First-principles data

r²SCAN predicts that the (100) facet of CrGe (P2₁3) (Cr-terminated, with Ge beneath) has a work function φ of 4.32 eV.
HSE06 predicts that electrons in HoAgTe₂ (P4̄2₁m) has a Seebeck coefficient S at T = 900 K and doping concentration 1e+18 cm⁻³ of -667 μV K⁻¹, a Seebeck coefficient S at T = 900 K and doping concentration 1e+19 cm⁻³ of -469 μV K⁻¹, a Seebeck coefficient S at T = 900 K and doping concentration 1e+20 cm⁻³ of -278 μV K⁻¹ and a Seebeck coefficient S at T = 900 K and doping concentration 1e+21 cm⁻³ of -126 μV K⁻¹.
r²SCAN predicts that Pd₈In₂S (P4/mmm) has a ħω_max of 34 meV.
r2SCAN+rVV10 gives USI₃ (Imma) a net spin moment of 0.20 Bohr magnetons per atom.
r²SCAN gives SrIrGe₃ (I4mm) a volume per atom of 20.3 Å³/atom.
r2SCAN with HSE06 band edges gives the point defect Hᵢ in MgCuP (Pnma) an ε(0/+1) − E_v of 0.48 eV and an E_c − ε(0/+1) of 0.01 eV.
r²SCAN gives Sr₂YPtO₆ (P2₁/c) an elastic modulus c46 of 3.5 GPa.
r2SCAN+rVV10 predicts that P213 RhSi(100) on P43212 ZnP2(001) has a d_min (film–substrate) of 2.33 Å and a dipole-induced potential shift at the interface of 0.410 eV.
r²SCAN predicts that Y3Ir6P5 (Pmmn) has an avg. Bader vol. (Y) of 13.8 Å3, an avg. Bader vol. (Ir) of 18.6 Å3 and an avg. Bader vol. (P) of 15.1 Å3.
r²SCAN predicts that LaPd4Al6 (P-6m2) has a PDOS(E_F) of lanthanum 5d orbitals per eV per atom of La of 0.75, a PDOS(E_F) of lanthanum 4f orbitals per eV per atom of La of 0.077, a PDOS(E_F) of palladium 4d orbitals per eV per atom of Pd of 0.19 and a PDOS(E_F) of aluminum 3p orbitals per eV per atom of Al of 0.31.
r2SCAN+rVV10 gives Ba₈Rh₃O (R3̄m) a formation energy of -0.59 eV atom⁻¹.
r²SCAN predicts that Pd9Cu2Ag (P4/mmm) has a bulk modulus of 171 GPa.
r²SCAN predicts that NbRh₃Al₂ (P4/mmm) (remark: metallic, and in good metals electrons carry most of the heat) has a Pugh's ratio B/G of 1.87, a compressional wave velocity of 6.55 km/s, a shear-wave speed c_s of 3.66 km/s, an average sound velocity of 4.07 km/s, a θ_D of 503 K and a minimum lattice thermal conductivity κ_min of 1.3 W m⁻¹ K⁻¹.
r2SCAN+U+rVV10 shifted to the HSE06 gap predicts that Rb₂VI₂Cl₄ (I4/mmm) has a refractive index in the long-wavelength limit of 2.13, a high-frequency dielectric constant of 4.55, an index of refraction n for 589 nm light of 1.83, a long-wavelength birefringence of 0.174, a refractive-index anisotropy at 589 nm of 0.325 and a threshold energy for direct absorption of 1 per micrometer of 1.56 eV.
HSE06 predicts that the point defect Hᵢ in Rb₂NaAl₆F₂₁ (C2) (remark: further charges may be stable; By its imaginary polar vibration the perfect crystal would distort at 0 K, and these numbers are for the undistorted form) has an ε(-1/+1) − E_v of 6.94 eV and an E_c − ε(-1/+1) of 2.62 eV.
SCAN predicts that CsCl-type CsAu (Pm3̄m) has a calculated band gap of 1.53 eV. In the lab, CsAu (Pm-3m) shows an optical gap of 2.6 eV (CsCl type, 298 K).
HSE06 predicts that NaC₅H₂O₅N₃·2H₂O (P2₁/m) has a volume per atom of 11.4 Å³/atom. In experiments on NaC5H2O5N3·2H2O (P21/m), the volume is 10.46 Å³/atom (295 K, diffraction).
r²SCAN predicts that Cd₂ZnSe₃ (P3m1) has a lattice parameter a of 4.216 Å and a unit-cell edge length c of 10.42 Å.
r²SCAN gives HfAu₆Zn (C2/m) a DOS at the Fermi level of 0.30 per eV per atom.
HSE06 gives Mg3CdIr4Rh4Al4 (P-43m) (remark: doubtful) a density of states N(E) averaged over approximately E_F ± 0.4 eV of 0.196 states/eV per atom.
r2SCAN+U predicts that Rb₂Cu₂Si₈O₁₉ (P2₁/m) has a ⟨μ_spin(Cu)⟩ including induced moments of 1 μB.
r²SCAN gives Tb3Ni13B2 (P6/mmm) an absorptive part ε_2 of the interband dielectric function averaged from 800 to 2500 nm of 54.
r²SCAN predicts that Fr2GaF5 (P4/mmm) has an energy above hull (E_hull) of 0.0 meV per atom, a ρ of 5.55 g/cm³ and a SOC-corrected formation energy of -3.002 eV atom⁻¹.
HSE06 gives Ca₄PbTe₅ (I4/mmm) (0.5 GPa) a calculated direct gap E_g,dir of 1.712 eV.